Simulation summary

Q: What does r2SCAN shifted to the HSE06 gap give for BaZn$_{2}$Si$_{2}$O$_{7}$ (Cmcm, #63)?
A: The refractive index along the a axis at 589 nm is 1.67, the refractive index n along [010] at λ = 589 nm is 1.66 and the n$_{c}$(589 nm) is 1.70.

Task: estimate the hybrid DFT (HSE06) result for Y$_{4}$Te$_{3}$S (Cmmm, #65).
Answer: calculated band gap E$_{g}$ 0.00 eV

Q: What does AM05 give for Fe$_{6}$TlSn (P4/mmm, #123) (remark: doubtful: it includes the strain energy of another functional's geometry)?
A: The E$_{f}$ is 0.26 eV atom⁻¹.

Task: estimate the r2SCAN+U result for Y$_{2}$NiAlO$_{6}$ (P2$_{1}$/c, #14).
Answer: magnetization 0.11 T

Task: estimate the DFT (r2SCAN) result for lithium scandium pyrophosphate (P2$_{1}$, #4) (at a temperature of 300 K).
Answer: 50% thermal conductivity accumulation frequency 57 cm-1 and 90% thermal conductivity accumulation frequency 171 cm-1

Task: estimate the DFT (r2SCAN) result for Hf$_{2}$ZrFe (Cmcm, #63).
Answer: average volume per atom 19.7 Å³/atom

Task: estimate the r2SCAN+rVV10 result for RbKAu$_{2}$Te$_{2}$ (P-3m1, #164).
Answer: average volume per atom 31.5 Å³/atom

Task: estimate the N12 result for AuBiS2 (R-3m).
Answer: frequency of the lowest Γ-point optical mode (negative values denote imaginary frequencies) 38.81 cm-1, mean electronic dielectric constant ε$_{∞}$ 8.788 and static refractive index n(0) averaged over directions 2.964

Q: What does r2SCAN+rVV10 give for RbDy$_{2}$Ag$_{3}$Te$_{5}$ (Cmcm, #63)?
A: The effective mass of electrons is 0.52 mₑ.

Q: What does r2SCAN+rVV10 give for the cubic calcium fluoride (311) surface (9.8 Å thick)?
A: The surface energy per unit area is 1.21 J/m².
Experiment gives CaF2 (Fm-3m) a surface energy of 0.45 J/m² (experimental).

Task: estimate the r2SCAN+U shifted to the HSE06 gap result for CsSrMoF6 (Imma).
Answer: long-wavelength index of refraction 1.53, high-frequency relative permittivity 2.34, optical constant n at 589 nm 1.54, zero-frequency electronic birefringence Δn(0) 0.019, Δn(589 nm) 0.020 and Abbe number 62

Q: What does BLYP give for beryllium aluminum silicate (P6/mcc, #192)?
A: The B$_{0}$ is 165 GPa.
In the lab, Be3Al2Si6O18 (P6/mcc) shows a bulk modulus of 176 GPa (beryl, single crystal, 298 K, adiabatic).

Q: What does HSE06+BSE give for strontium metasilicate (Pm-3m, #221) (under uniaxial strain of -1.6% in the [110] direction)?
A: The real part of the complex refractive index at 589 nm with excitonic effects is 1.979.
In the lab, unstrained SrSiO3 (monoclinic) shows a refractive index of 1.637 (at 589 nm, larger of two listed indices).

Task: estimate the DFT (r2SCAN) result for Cs$_{2}$C$_{3}$HO$_{3}$N$_{3}$·2H$_{2}$O (Imm2, #44).
Answer: density of states effective mass for electrons 3.5 mₑ, effective DOS N$_{c}$ (T = 300 K) 1.6e+20 cm⁻³, energy difference between the first and second conduction bands 0.45 eV, hole effective mass m$_{p}$* 11 mₑ, valence-band density-of-states effective mass 16 mₑ and effective density of states in the valence band at 300 K 1.6e+21 cm⁻³

Q: What does DFT (r2SCAN) give for Y$_{2}$Pd$_{3}$AuSi$_{4}$ (P-4m2, #115)?
A: The electric field gradient V$_{zz}$ at Y is -0.50 ×10²¹ V/m².

Q: What does DFT (r2SCAN) give for CeMg$_{2}$P$_{2}$ (P-3m1, #164)?
A: The density of states at the Fermi level is 0.40 per eV per atom.

Task: estimate the r2SCAN+U, with HSE06's ε∞ result for TaWO$_{5}$ (P-1, #2).
Answer: ω$_{max}$(Γ) with LO–TO splitting 961 cm-1 and greatest of the three principal refractive indices 2.72

Q: What does DFT (r2SCAN) give for the Sc$_{5}$Ru$_{3}$ (21-32) surface (P6$_{3}$/mcm, #193) (remark: perhaps lowered by a distortion)?
A: The surface energy per unit area is 1.45 J/m².

Task: estimate the DFT (r2SCAN) result for Li$_{3}$WO$_{4}$(OH) (P1, #1).
Answer: magnetization M 0.00 μ_B/atom

Q: What does r2SCAN+SOC give for Heusler TiCo$_{2}$Al (Fm-3m, #225)?
A: The magnetization M is 0.25 μ_B/atom.
When it is measured, the saturation moment per atom is 0.185 μB.

Q: What does DFT (r2SCAN) give for YPt$_{2}$Zn$_{2}$ (P2$_{1}$/m, #11)?
A: The interband part of Im ε(ω) at a photon energy of 0.5 eV is 90, the interband part of Im ε(ω) at a photon energy of 0.75 eV is 57, the interband part of Im ε(ω) at a photon energy of 1 eV is 34, the interband part of Im ε(ω) at a photon energy of 1.25 eV is 24, the interband part of Im ε(ω) at a photon energy of 1.5 eV is 17 and the interband part of Im ε(ω) at a photon energy of 2 eV is 12.

Q: What does DFT (r2SCAN) give for HoPtSn (P-62m, #189)?
A: The zero-point volume expansion is 0.27 % of volume, the 300 K volume is 21.53 Å³/atom, the theoretical density at a temperature of 300 K is 12.31 g cm⁻³, the bulk modulus without zero-point or thermal effects is 122 GPa, the bulk modulus K at T = 0 K is 121 GPa and the bulk modulus K at T = 300 K is 117 GPa.
Measurements on it find a volume of 21.00 Å³/atom (diffraction).

Task: estimate the DFT (r2SCAN) result for a Zn contact on InP(001).
Answer: energy per unit interface area 0.53 J/m²

Q: What does DFT (r2SCAN) give for BaSr$_{4}$Co$_{2}$N$_{4}$ (P4/ncc, #130)?
A: The calculated band gap E$_{g}$ is 0.46 eV.